r2SCAN+rVV10 predicts that Bi₂BrCl₇ (space group P1) has an enthalpy of formation of -0.95 eV/atom.

r2SCAN+U+rVV10 predicts that MnTiI₄ (space group P3̄m1) has a crystallographic density D_x of 4.94 g/cc and a decomposition energy (negative if stable) of 1 meV/atom.

HSE06, on the structure from r2SCAN+rVV10 gives Au2Se (space group R-3m) an optical dielectric constant ε_∞ calculated with HSE06 of 7.74.

PBEsol predicts that LiNb₂In₂ (space group I4/mmm) has a crystallographic density D_x of 7.48 g/cc and a DOS at the Fermi level of 0.35 per eV per atom.

PBEsol predicts that ThCoSn (space group Pnma) has an enthalpy of formation of -0.48 eV/atom.

When TlCl (Pm-3m) is measured, the band gap is 3.2 eV (single crystal, luminescence excitation spectra). GW (G0W0 from LDA) predicts that TlCl (space group Fm-3m) has a theoretical energy band gap of 3.95 eV.

LDA predicts that PbMgSeTe (space group R3m) has a lowest q = 0 optical phonon frequency ν_opt (minus sign if imaginary) of 66.16 cm-1.

r²SCAN gives YNbC₂ (space group P6₃/mmc) a crystallographic density D_x of 6.34 g/cc, a cohesion energy of 6.94 eV/atom and a DOS at the Fermi level of 0.31 per eV per atom.

PET-OMat-S (machine-learned potential) gives Bi₂RuFeO₆ (space group R3) a lowest q = 0 optical phonon frequency ν_opt (minus sign if imaginary) of 84.21 cm-1.

MACE-MPA-0 (machine-learned potential) gives TiVSi₂ (space group P4/mmm) a lowest q = 0 optical phonon frequency ν_opt (minus sign if imaginary) of 26.12 cm-1.

r2SCAN gives WS2, doped with 10^20 cm⁻³ Ta, grown at 900 °C with anion share 0 (remark: an upper limit) a decimal logarithm of the compensation charge density in cm⁻³ of 12.

PBE with independent particles and HSE06's gap, at 589 nm gives K₃PrS₃ (space group R3c) (gap: HSE06, wavelength: 589, thickness: 500) (remark: 4f levels left out) a real part of the refractive index at 589 nm (provided the direct gap exceeds the photon energy) of 2.21 and a birefringence at 589 nm (if below the direct band gap) of 0.173.

PBEsol predicts that Hf (space group Im-3m) has a N(E) within ~0.2 eV of E_F of 1.753 states/eV per atom, an average v_F of 4.106 10⁵ m/s, a free-carrier plasma energy averaged over all directions of 6.701 eV, a direction-averaged resistivity scaling figure of merit (ρ_0λ) of 5.293 10⁻¹⁶ Ω m² and an E − E_hcp of 164.7 meV/atom.

r²SCAN predicts that Ni₂V₅S₁₀ (space group C2/m) has an average volume per atom of 16.4 Å³ per atom.

r²SCAN predicts that K₃Pb₃BiO₆ (space group R3) has a net magnetization of 0.00 Bohr magnetons per atom.

r²SCAN gives TlPaO4 (space group R-3m) an enthalpy of formation of -2.55 eV/atom.

PBE gives Ga4ScAl3P8 (space group Fmm2) (remark: doubtful: it includes the strain energy of another functional's geometry) an excess enthalpy over a mechanical mixture of P4̄m2 GaAlP₂ and P4̄m2 GaScP₂ of 18.16 meV/atom.

PBEsol predicts that RuO₂ (space group P4₂/mnm) has a c-axis resistivity–mean free path product of 11.07 10⁻¹⁶ Ω m².

LDA gives HfAu₂Al (space group Fm3̄m) a N(E) within ~0.2 eV of E_F of 0.305 states/eV per atom and an average v_F of 7.905 10⁵ m/s.

r2SCAN with spin-orbit coupling predicts that LiAgGe₂Te₃ (space group R3m) has a r2SCAN VBM valley splitting of 48 meV.

r²SCAN predicts that LaInSiS₄ (space group Pna2₁) has a crystallographic density D_x of 3.62 g/cc and a cohesion energy of 4.61 eV/atom.

HSE03 gives GeSiN₂O(010) (space group Cm) (6.0 Å slab) a theoretical energy band gap of 2.85 eV.

r²SCAN gives Na₂BeP (space group P4/nmm) a crystallographic density D_x of 1.74 g/cc, a cohesion energy of 2.70 eV/atom and a DOS at the Fermi level of 0.177 per eV per atom.

PBEsol predicts that tetragonal PtS ((001) plane strained biaxially by -3%) has a lowest q = 0 optical phonon frequency ν_opt (minus sign if imaginary) of 106.0 cm-1.

GW (G0W0 from PBE) gives CaCd₂As₂ (space group P3̄m1) a theoretical energy band gap of 0.81 eV.

r²SCAN predicts that LiNd₂HO₃ (space group Immm) has an average volume per atom of 11.6 Å³ per atom.

r2SCAN+rVV10 gives a sheet of LiBiCl4 (space group C2/m) (1 layer) (remark: doubtful: it includes the strain energy of another functional's geometry) an enthalpy of formation of -1.42 eV/atom.

r²SCAN predicts that ThAlSi₂ (space group P3̄m1) has an average volume per atom of 20.9 Å³ per atom.

DD-r2SCANH with spin-orbit coupling predicts that Ruddlesden-Popper Ba₃Zr₂S₇ (space group I4/mmm) has a DD-r2SCANH minimum direct gap minus fundamental gap of 0.28 eV.

r2SCAN+rVV10 predicts that PdRhTe₂ (space group P3̄m1) has a crystallographic density D_x of 9.08 g/cc, a decomposition energy (negative if stable) of 165 meV/atom, a cohesion energy of 4.08 eV/atom and a DOS at the Fermi level of 0.44 per eV per atom.

Experimentally, unstrained TiN (face-centred cubic, Fm-3m) has a resistivity of 21.7 μΩ cm. PBEsol gives osbornite (TiN) (under uniaxial strain of +2.4% in the [001] direction) an electron-phonon resistivity at 300 K of 16.0 μΩ·cm.

r2SCAN+rVV10 predicts that CsCuI2 (space group I-4m2) (no spin) has an enthalpy of formation of -0.96 eV/atom.